La2 Mg1 O6 Ti1 in C2/m, uniaxially strained by +1.2% along [001] by PBEsol -> lowest q = 0 optical phonon frequency ν_opt (minus sign if imaginary) 86.23 1/cm, one-third of the trace of the high-frequency dielectric tensor 5.321, n∞ (orientational average) 2.307
C10H16O4 in P-1 by r2SCAN+rVV10 -> second-order elastic constant C24 2.9 GPa, second-order elastic constant C25 -0.5 GPa, second-order elastic constant C26 0.3 GPa, second-order elastic constant C34 3.2 GPa, second-order elastic constant C35 -1.4 GPa, second-order elastic constant C36 -0.8 GPa
normal spinel Mg2TiO4, praseodymium replacing magnesium by r2SCAN with HSE06 band edges (remark: further charges may be stable; 4f levels left out) -> trap level Et − Ev (+1/0) 5.21 eV, trap depth Ec − Et (+1/0) 1.09 eV
Mn1 Rh5 S8 in F-43m by r2SCAN -> magnetization M 0.14 μB per atom
Mn2Co4SiGe in P4/mmm by r2SCAN -> magnetization M 1.25 μB per atom
Co2Ni in Cmcm by r2SCAN -> worst-axis resistivity scaling figure of merit ρ0 × λ 9.31 ×10⁻¹⁶ Ω m², spin polarisation of the current 76 %
Ni1 Pd1 Sn1 Ti1 in F-43m by r2SCAN -> cell volume per atom 15.3 Å^3/atom
diamond cubic Si in Fd-3m by revPBE+D3 (remark: D3 may have made this false) -> shear modulus of a randomly oriented polycrystal 64.1 GPa, polycrystalline elastic modulus E 157 GPa, ν (polycrystalline) 0.222, C11 158 GPa, C12 61.9 GPa, C13 61.9 GPa [observed: shear modulus 66.6 GPa (isotropic aggregate from single-crystal elastic data), Young's modulus 160 GPa (298 K), Poisson's ratio 0.279, C11 165.77 GPa (diamond structure, 298 K), C12 64 GPa (single crystal, 300 K), C13 63.9 GPa (single crystal, literature standard; sample axes, axes 1 and 2 not cube axes)]
Au1 La2 in Fm-3m by OFR2 (remark: doubtful) -> average band velocity magnitude at EF 2.883 10⁵ m/s
Al2 Ti1 in P63/mmc by PBEsol (remark: doubtful) -> phonon-limited in-plane resistivity ρab at 300 K 41.02 μΩ-cm, c-axis ρe-ph at 300 K 26.81 μΩ-cm, electron-phonon coupling constant λ 0.121, electronic MFP λe (T = 300 K) 12.43 nm
Ag4 Y5 Zn1 in P4/mmm by r2SCAN -> hyperbolic window width 0.00 eV, average interband ε₂ between 800 and 2500 nm 32
Ga2 Sr1 Zn4 in Cmmm by r2SCAN -> spectral reflectance R(λ) at 450 nm 68 %, spectral reflectance R(λ) at 550 nm 65 %, spectral reflectance R(λ) at 633 nm 57 %, spectral reflectance R(λ) at 650 nm 57 %
Li(100) on a RuSi(100) substrate by r2SCAN+rVV10 (remark: this method failed a lab check: work of separation) -> separation work 2.37 J m⁻²
Na2C6O6S2Cl4·2H2O in P21/c by r2SCAN+rVV10 -> cell volume per atom 13.0 Å^3/atom [observed: volume 13.32 Å³/atom (153 K, diffraction)]
Co3 Mg1 Ni1 O8 in R-3m, for T = 300 K by r2SCAN+U -> phonon frequency at which cumulative κ_lat reaches 50% of the total 93 1/cm, phonon frequency at which cumulative κ_lat reaches 90% of the total 240 1/cm
GaRhF6 in C2/m by r2SCAN+rVV10 shifted to the HSE06 gap -> refractive index extrapolated to infinite wavelength 1.65, electronic contribution to the dielectric constant 2.71, refractive index n (λ = 589 nm) 1.67, Δn (long-wavelength limit) 0.125, 589 nm birefringence 0.136, Abbe value 42
ordered MgSe0.8Te0.2 in I4/m by PBEsol -> cell volume per atom 21.3 Å^3/atom
Bi2 O5 Ti1 in Cmc21, (100) surface, O-terminated, with Bi, O and TiO beneath, from the bulk band edges by HSE06 -> surface electron affinity χ 4.14 eV
monoclinic HfO2 in P21/c, lanthanum replacing hafnium neighboring lanthanum replacing hafnium by r2SCAN -> E_bind (La_Hf′ + La_Hf′ → (La_Hf–La_Hf)′′, positive means attraction) -0.05 eV
InGaP2(112) [zincblende (110)] covered by MgGeAs2(110) by r2SCAN+rVV10 with HSE06 band edges (remark: not checked against measurements) -> band offset VBM(MgGeAs2) − VBM(InGaP2) 0.07 eV, band offset CBM(MgGeAs2) − CBM(InGaP2) -0.20 eV
Mg5Ga2 on Si(001) by r2SCAN with HSE06 band edges (remark: this method failed its lab check) -> electron barrier height 0.30 eV, hole barrier height 0.82 eV
Rb3K3CrBr8 in C2/m by r2SCAN+U+rVV10 -> electric field gradient (EFG) Vzz at chromium nuclei -7.24 ×10²¹ V/m², asymmetry parameter η of the Cr EFG tensor 0.01, magnitude of the Cr quadrupole coupling constant 26.3 MHz, position of the highest-frequency peak in the chromium NQR spectrum 13.1 MHz
beta-SnF2 by r2SCAN -> pressure coefficient of the highest-frequency mode -0.3 cm-1/GPa, mode Grüneisen parameter of the highest-frequency phonon -0.01, bulk modulus B 12 GPa [observed: SnF2 (monoclinic, C2/c): bulk modulus 17.19 GPa (single crystal, 293 K, adiabatic, Hill average of single-crystal constants, ultrasonic pulse)]
Al0.0625Ga0.9375As/AlAs0.375P0.625 heterojunction, strained to GaAs (001) by HSE06 with spin–orbit coupling -> band offset CBM(AlAs0.375P0.625) − CBM(Al0.0625Ga0.9375As) -0.223 eV, band offset VBM(Al0.0625Ga0.9375As) − VBM(AlAs0.375P0.625) 0.745 eV, calculated band gap of Al0.0625Ga0.9375As 1.373 eV, calculated band gap of AlAs0.375P0.625 1.895 eV